| Crystal | Space group | Theory | Cell volume per atom [A^3/atom] | measured |
|---|---|---|---|---|
| K₂Ba₂OTe₂ | I4/mmm | r²SCAN+rVV10 | 35.6 | - |
| chromium vanadium iodide (CrVI₆) | Fdd2 | r²SCAN+rVV10 | 34.4 | - |
| Zn₃STe₂ | I4̄m2 | PET-OMAD-S (machine-learned potential) | 24.9 | - |
| SrNb2O6 | P-3 | r²SCAN | 14.4 | SrNb2O6 (P21/c): volume 13.18 Å³/atom (diffraction) |
| thallium indium gallium selenide (Tl₂InGaSe₄) | I4̄2m | PET-MAD-S 1.6 (machine-learned potential) | 27.8 | - |
| calcium gold fluoride (CaAu₂F₁₂) | P4̄m2 | r²SCAN+rVV10 | 15.6 | volume 14.15 Å³/atom (diffraction) |
| δ-TiCu | - | LDA | 13.2 | volume 14.08 Å³/atom (diffraction) |
| Ta₂AgAl₅ intermetallic | P4/mmm | r²SCAN | 16.2 | - |